delta-TiH$_{2}$ (No. 225), under biaxial strain of -3% in the (001) plane
functional: DFT-LDA
V/N: 6.8 Å^3/atom
experimental value: unstrained TiH2 (Fm-3m): volume 7.42 Å³/atom (diffraction)

KNaGa$_{2}$Se$_{4}$ (No. 97)
functional: r²SCAN+rVV10
frequency of the lowest-lying optical mode: 56 1/cm
ω$_{max}$(Γ) with LO–TO splitting: 281 1/cm
in-phase vibration frequency of Na and its periodic replicas: 96 1/cm

SrFe$_{2}$O$_{4}$ (No. 46)
functional: r²SCAN+U
net magnetic moment μ: 0.00 μB per atom

Pb$_{2}$HfO$_{4}$ (No. 14)
functional: HSE
calculated smallest valence-to-conduction band separation at the same k-point: 3.78 eV

4H-SiC, doped with 10^20.4 cm⁻³ Al, grown at 2200 °C with anion share 1 and 10^−1 bar of hydrogen, annealed at 1200 °C
functional: r²SCAN
remark: hydrogen from H2 or its compound with the anion, whichever gives it the lower chemical potential
log₁₀(p/cm⁻³): 20.40
log₁₀ solid solubility (cm⁻³): 20.65
μ − μ$_{sat}$: -0.253 eV

ScZr3As4 (P4/mmm)
functional: r²SCAN
mass density: 6.31 g/cm3
energy above the convex hull of competing phases: 38 meV atom⁻¹
E$_{coh}$: 5.43 eV per atom
Fermi-level density of states: 0.45 per eV per atom

TiWSi (No. 156)
functional: DFT-LDA
density of states within about 0.2 eV of the Fermi energy: 0.600 states/eV per atom
⟨v$_{F}$⟩: 2.257 10⁵ m/s

Y$_{8}$C$_{4}$I$_{5}$ (No. 10)
functional: r²SCAN+rVV10
mass density: 5.34 g/cm3
energy above the convex hull of competing phases: 65 meV atom⁻¹
E$_{coh}$: 5.26 eV per atom
Fermi-level density of states: 0.35 per eV per atom

Ni$_{2}$BeSi (No. 225)
functional: r²SCAN
mass density: 6.55 g/cm3
energy above the convex hull of competing phases: -26 meV atom⁻¹
E$_{coh}$: 4.96 eV per atom
Fermi-level density of states: 0.39 per eV per atom

MgNiSi (No. 74), spin polarization neglected
functional: r²SCAN
shear elastic modulus: 81 GPa
modulus of elasticity: 202 GPa

ThIr$_{2}$Ge$_{2}$ (No. 129)
functional: r²SCAN
mass density: 13.78 g/cm3
energy above the convex hull of competing phases: -79 meV atom⁻¹
E$_{coh}$: 6.48 eV per atom
Fermi-level density of states: 0.55 per eV per atom

fluorite-type PtAl$_{2}$, 4.5 GPa
functional: GGA-PBEsol
density of states within about 0.2 eV of the Fermi energy: 0.384 states/eV per atom
⟨v$_{F}$⟩: 10.01 10⁵ m/s
directionally averaged bare plasma frequency: 8.089 eV
orientation-averaged ρλ product: 8.042 10⁻¹⁶ Ω m²

GeSi$_{2}$O$_{6}$ (No. 5), biaxially strained by -4.5% in the (001) plane, cell otherwise fixed
functional: HSE06@PBE
calculated lowest direct bandgap: 6.956 eV

CaAu2Zn3 (P6/mmm)
functional: r²SCAN, from the Fermi surface
directionally averaged Drude plasma energy: 6.45 eV

Na2Fe3O6 (C2/m)
functional: r²SCAN
calculated smallest valence-to-conduction band separation at the same k-point: 0.66 eV

Na$_{2}$InPb (No. 47), wavelength: 633, thickness: 10
functional: PBEsol, from the optical spectrum
ω$_{p}$,intra: 7.31 eV